DFT results

| Crystal | Symmetry | Theory | Mn²⁺ emission energy [eV] |
|---|---|---|---|
| orthorhombic Br₃MgTl | Cmcm | a hybrid's calculation of manganese's light (HSE06 ΔSCF on r2SCAN+U's structure, scaled to measurement) | 2.134 |
| Mg27Te16Se7S4 | F-43m | a hybrid's calculation of manganese's light (HSE06 ΔSCF on r2SCAN+U's structure, scaled to measurement) | 1.71 |
| MgO | Fm-3m | a hybrid's calculation of manganese's light (HSE06 ΔSCF on r2SCAN+U's structure, scaled to measurement) | 1.623 |
| MgHf(BO3)2 | R-3 | a hybrid's calculation of manganese's light (HSE06 ΔSCF on r2SCAN+U's structure, scaled to measurement) | 1.95 |
| orthorhombic Be₂CdSe₃ | Fdd2 | a hybrid's calculation of manganese's light (HSE06 ΔSCF on r2SCAN+U's structure, scaled to measurement) | 2.084 |